{"compound": "PbBrI", "space_group": "P21/m, no. 11", "system": "+1% biaxial strain in the (100) plane", "method": "r²SCAN+rVV10", "volume [A^3/atom]": 39.9}
{"compound": "HfSn2S3Se3", "space_group": "R3, no. 146", "system": "on the lattice of TiSn2S3Se3", "method": "HSE06+D3(BJ)", "computed electronic band gap [eV]": 1.10}
{"compound": "YHIBr", "space_group": "R3m", "method": "r²SCAN+rVV10 shifted to the HSE06 gap", "index of refraction at 589 nm for light polarized perpendicular to the c-axis": 2.31, "n (E ∥ c, λ = 589 nm)": 2.25}
{"compound": "SbGaO2Se", "space_group": "P4mm, no. 99", "system": "+0.75% biaxial strain in the (001) plane", "method": "rMGGAC", "remark": "doubtful: the run may have ended in a false, metastable or unconverged electronic or spin state", "computed electronic band gap [eV]": 1.19}
{"compound": "W2Al", "space_group": "P-3m1, no. 164", "system": "(01-11) facet", "method": "DFT (r2SCAN)", "r2SCAN molecular adsorption energy of N2 [eV]": -1.04}
{"compound": "amorphous Y0.6Al0.4O1.5 on GaN", "method": "DFT (r2SCAN)", "remark": "a learned potential made the glass", "gate insulator density ρ_ins [g/cm^3]": 4.285, "optical permittivity of the dielectric": 3.353}
{"compound": "Zr2TiSn2Se10", "space_group": "P3m1", "method": "rev-vdW-DF2", "ΔHf [eV per atom]": -0.89}
{"compound": "In3AlAs4", "space_group": "P-4m2, no. 115", "system": "tin substituting for indium (Sn_In) (site 1 of 2), 1 in 12", "method": "PBEsol+D3(BJ)", "computed ε(lowest unoccupied) − ε(highest occupied) [eV]": 0.000}
{"compound": "CaRh3O4", "space_group": "Pm-3n, no. 223", "method": "DFT (r2SCAN)", "g(EF) [per eV per atom]": 0.52}
{"compound": "Ti6GaC4", "space_group": "Cmcm, no. 63", "method": "DFT (r2SCAN)", "volume [A^3/atom]": 12.0}
{"compound": "Mg2ZnSi2", "space_group": "P-1", "method": "DFT (r2SCAN)", "zinc 3d density of states at the Fermi energy per eV per zinc atom": 0.009, "silicon 3p density of states at the Fermi energy per eV per silicon atom": 0.20}
{"compound": "ThOsH6", "space_group": "R-3m, no. 166", "system": "at 2 GPa", "method": "DFT (r2SCAN)", "unit-cell parameter a [Å]": 4.523, "unit-cell parameter c [Å]": 11.53, "volumetric mass density [g/cm^3]": 10.44, "average nearest-neighbor distance ⟨dNN⟩ [Å]": 1.782, "minimum first-shell coordination distance d_min of H [Å]": 1.681, "longest H–neighbour distance in the first coordination sphere [Å]": 1.681}
{"compound": "C3H9Br2IO", "space_group": "C2/c", "method": "DFT (PBEsol)", "avg. NN distance at the O site (3 neighbors) [Å]": 1.468}
{"compound": "URhAl", "space_group": "P-62m, no. 189", "method": "DFT (r2SCAN)", "intraband plasma frequency [eV]": 1.30, "vF,rms [×10⁵ m/s]": 1.19, "ρ·λ [×10⁻¹⁶ Ω m²]": 40.1, "ωp,min [eV]": 1.10, "max. plasma freq. [eV]": 1.38, "product of bulk resistivity and mean free path (ρ0λ) along the optimal axis [×10⁻¹⁶ Ω m²]": 37.1}
{"compound": "ThCu4Al8", "space_group": "I4/mmm, no. 139", "method": "DFT (r2SCAN)", "Al 3p PDOS per atom integrated over occupied states": 2.3, "band center ε_3p − EF of occupied Al states [eV]": -4.35}
{"compound": "AuIn5Te8", "space_group": "C2, no. 5", "system": "at 300 K", "method": "r²SCAN+rVV10", "frequency at which the normalised accumulated lattice thermal conductivity reaches 50% [1/cm]": 19, "frequency at which the normalised accumulated lattice thermal conductivity reaches 90% [1/cm]": 53}
{"compound": "LuMn2O5", "space_group": "Pbam", "experimental value": "volume = 10.65 Å³/atom (diffraction)", "method": "r²SCAN+U", "volume [A^3/atom]": 10.7}
{"compound": "AgPuF5", "space_group": "C2/c", "method": "r²SCAN+U", "Bader partial charge averaged over Ag sites [e]": 0.83, "Bader partial charge averaged over Pu sites [e]": 2.76, "Bader partial charge averaged over F sites [e]": -0.72}
{"compound": "Y3Cu2Au", "space_group": "P4/mmm, no. 123", "method": "DFT (r2SCAN)", "remark": "metallic, and in good metals electrons carry most of the heat", "electronic thermal conductivity κe at 300 K estimated using the Wiedemann-Franz law [W m⁻¹ K⁻¹]": 29, "Pugh's ratio B/G": 2.24, "compressional wave velocity [km s⁻¹]": 4.12, "shear sound velocity [km s⁻¹]": 2.18, "mean acoustic wave velocity [km s⁻¹]": 2.44, "Debye characteristic temperature [K]": 260, "minimum lattice thermal conductivity κ_min [W m⁻¹ K⁻¹]": 0.61}
{"compound": "NiGa2GeO6", "space_group": "C2/c, no. 15", "method": "r²SCAN+U", "energy offset ΔE to the next same-spin valence band [eV]": 0.00}
{"compound": "C20H22F4O6S2", "space_group": "C2, no. 5", "method": "r²SCAN+rVV10 shifted to the HSE06 gap", "static refractive index n(0)": 1.66, "high-frequency relative permittivity": 2.77, "n at 589 nm": 1.69, "double refraction at long wavelengths": 0.171, "refractive-index anisotropy at 589 nm": 0.197, "constringence": 31}
{"compound": "film of VRh3(100) on Ba2In2O5(100)", "method": "r²SCAN+rVV10", "remark": "this method failed a lab check: work of separation", "interfacial work of separation [J/m²]": 2.63}
{"compound": "Mg3Ir3Ga2B", "space_group": "P-62m, no. 189", "method": "DFT (r2SCAN)", "iridium 5d density of states at the Fermi energy per eV per iridium atom": 0.50, "gallium 4s density of states at the Fermi energy per eV per gallium atom": 0.050, "gallium 4p density of states at the Fermi energy per eV per gallium atom": 0.49, "boron 2p density of states at the Fermi energy per eV per boron atom": 0.13}
{"compound": "C20H11F2NO2", "space_group": "P-1", "method": "r²SCAN+rVV10", "ΔE_hull [meV/atom]": 292, "cohesive energy [eV per atom]": 5.50, "volumetric mass density [g/cm^3]": 1.58}